Reported measurements

## ErRhIn (P-62m, 9 atoms per cell, X-ray diffraction)
Experimental results
unit cell volume: 185.3 Å³

## NaTiCuS3 (Pnma, Z = 4, single crystal, single-crystal X-ray diffraction)
Experimental results
unit cell volume: 431.8 Å³

## LaCl3 (hexagonal, P63/m, Z = 2)
Experimental results
unit cell volume: 211.6 Å³

## Ba2MnH6O6 (P21/c, Z = 2, 298 K, diffraction)
Experimental results
unit cell volume: 333.1 Å³

## MnSeO3 (P21/c, Z = 8, 293 K, diffraction)
Experimental results
unit cell volume: 573.9 Å³

## C8H10MnO12 (P-1, 31 atoms per cell, 298 K, diffraction)
Experimental results
unit cell volume: 303.1 Å³

## SrUSe2O8 (P-1, 24 atoms per cell, diffraction)
Experimental results
unit cell volume: 388.6 Å³

## Mg2TiO4 (qandilite, Fd-3m, 56 atoms per cell, powder, 673 K, high-temperature XRD)
Experimental results
unit cell volume: 607.9 Å³

## AgH3C3SN2O3 (P21/c, Z = 4, 298 K, diffraction)
Experimental results
unit cell volume: 584 Å³

## ZrCuSiP (P4/nmm, 8 atoms per cell, powder X-ray diffraction)
Experimental results
unit cell volume: 119.8 Å³

## Fe2(SO4)3 (R-3, hexagonal axes, 102 atoms per cell, X-ray powder diffraction)
Experimental results
unit cell volume: 1301 Å³

## CoSbS (Pbca, 24 atoms per cell, diffraction)
Experimental results
unit cell volume: 405.6 Å³

## SrCuO2 (Cmcm, Z = 4, 300 K)
Experimental results
unit cell volume: 227.8 Å³

## SrRh2 (Cu2Mg type (C15), Fd-3m, Z = 8, X-ray diffraction)
Experimental results
unit cell volume: 455.6 Å³

## YAl2 (C15, Fd-3m, Z = 8)
Experimental results
unit cell volume: 484.3 Å³

## C6H6ON4 (P21/c, Z = 4, 293 K, diffraction)
Experimental results
unit cell volume: 729.1 Å³

## FeH12C2N2Cl4 (Pccn, Z = 4, 160 K, diffraction)
Experimental results
unit cell volume: 987.5 Å³

## VO (rock salt, Fm-3m, 8 atoms per cell)
Experimental results
unit cell volume: 67.97 Å³

## CeNi2Sn2 (I4/mmm, Z = 2, diffraction)
Experimental results
unit cell volume: 199.5 Å³

## TbNiSn (Pnma, 12 atoms per cell, single crystal, single-crystal XRD)
Experimental results
unit cell volume: 244.3 Å³

## ZrCo2 (MgCu2 type (C15), Fd-3m, 24 atoms per cell)
Experimental results
unit cell volume: 335.9 Å³

## AuTi3 (cP8, Pm-3n, Z = 2)
Experimental results
unit cell volume: 132.7 Å³

## H4C5N3 (P21/c, Z = 4, 288 K, diffraction)
Experimental results
unit cell volume: 494.3 Å³

## ZrSe2 (CdI2 type (C6), P-3m1, Z = 1)
Experimental results
unit cell volume: 77.41 Å³

## AgAlSe2 (chalcopyrite, I-42d, Z = 4)
Experimental results
unit cell volume: 380.6 Å³

## BaCeO3 (R-3c, hexagonal axes, Z = 6, diffraction)
Experimental results
unit cell volume: 519.5 Å³

## Sr3NaIrO6 (K4CdCl6-type, R-3c, hexagonal axes, 66 atoms per cell, single crystal, 300 K, hexagonal setting, single-crystal XRD)
Experimental results
unit cell volume: 929.8 Å³

## SrCd (Pm-3m, 2 atoms per cell, diffraction)
Experimental results
unit cell volume: 64.14 Å³

## SmFe4P12 (filled skutterudite, Im-3, Z = 2)
Experimental results
unit cell volume: 475.1 Å³

## BaAl2O4 (P6322, Z = 2, diffraction)
Experimental results
unit cell volume: 207.4 Å³

## BaZnFe6O11 (Y-type hexagonal ferrite, R-3m, hexagonal axes, Z = 6)
Experimental results
unit cell volume: 1305 Å³

## Rb2NaMoF6 (elpasolite, Fm-3m, Z = 4, powder diffraction)
Experimental results
unit cell volume: 642.7 Å³